ZnMgSc (P-62m, No. 189) | DFT (r2SCAN) | visible light transmittance of a 10 nm film 32 % | spectral width of the indefinite-permittivity range 0.00 eV | mean imaginary part of the interband dielectric function from 800 to 2500 nm 43
arsenic pentachloride (AsCl5) (P63/mmc, No. 194) | r2SCAN+D3(BJ) (remark: doubtful) | hole conductivity effective mass (directional harmonic mean) 3.473 m_0
platinum dialuminide (PtAl2) (Pnma, No. 62) | DFT (r2SCAN) | Pt 5d partial density of states at the Fermi level per eV per Pt atom 0.17 | Al 3p partial density of states at the Fermi level per eV per Al atom 0.20
Hf4Co3Cu (Pmm2) | DFT (r2SCAN) | Drude plasma energy ħΩ_p 2.66 eV | √⟨v_F²⟩ 2.57 ×10⁵ m/s | bulk resistivity × electron mean free path 19.9 ×10⁻¹⁶ Ω m² | lowest free-carrier plasma energy 2.04 eV | maximum Drude plasma frequency 3.36 eV | ρλ along the most favorable axis 12.9 ×10⁻¹⁶ Ω m²
CdSb-type zinc monoarsenide, temperature: 300, bands: hse06, carriers: electrons, doping: 19 | r2SCAN's bands fitted to HSE06's (with spin-orbit coupling) | bandgap of the input band structure (HSE06 with SOC) 0.90 eV
TlLi2CsBr6 (P1, No. 1) | hybrid DFT (HSE06) | theoretical band gap 2.5 eV
PdRuY2 (P4/mmm, No. 123) | DFT (r2SCAN) | Im ε_inter at ħω = 3 eV 9.6 | Im ε_inter at ħω = 5 eV 7.5
La2Ir5Cu5 (Pmmm) | DFT (r2SCAN) | avg. Bader vol. (La) 19.6 Å^3 | avg. Bader vol. (Ir) 19.6 Å^3 | avg. Bader vol. (Cu) 12.0 Å^3
hcp cadmium, ε_[11-20] = -1.5%, uniaxial | DFT (r2SCAN) (remark: doubtful: the k-mesh, or the interpolation on it, may be too coarse) | EPC constant λ 0.797 | electronic mean free path at room temperature 10.10 nm [experiment: unstrained Cd (P63/mmc): electron–phonon coupling constant 0.38 (by McMillan's formula, inverted McMillan formula from Tc and the Debye temperature)]
Na2UF8 (I4/mmm) | DFT (r2SCAN) | modulus of rigidity 12 GPa | Young's modulus of elasticity 32 GPa
Sc3RuGa2AlGe2 (Amm2) | DFT (r2SCAN) | electric field gradient V_zz at Ge -6.10 ×10²¹ V/m² | EFG asymmetry parameter η at the Ge site 0.53 | modulus of the germanium nuclear quadrupole coupling e²Qq/h 28.9 MHz | frequency of the uppermost Ge NQR line 4.71 MHz
Sn2Mo2S5Se3 (Cm), sheet, 1 layer | r2SCAN+D3(BJ)-ATM | cleaving energy 0.3 J/m²